Ni(OH)2 (P-3m1): calculated and measured properties

Band gap: calculated: HSE03 4.48 eV; DFT (LDA) 0.68 eV; r2SCAN+U+rVV10 3.66 eV; hybrid DFT (HSE06) 4.64 eV; rSCAN 2.49 eV; rev-vdW-DF2 0.92 eV; PW91 1.16 eV; r2SCAN+rVV10 2.54 eV; B3LYP 4.58 eV; rVV10 1.13 eV; DFT (r2SCAN) 2.60 eV; vdW-DF-C09 0.84 eV; LDA+U 2.79 eV; DFT (PBE) 1.49 eV | expt.: 3.7 eV (optical gap, approximate, p-type, discharged electrode material, optical absorption); 3.5 eV (powder, UV-Vis diffuse reflectance edge)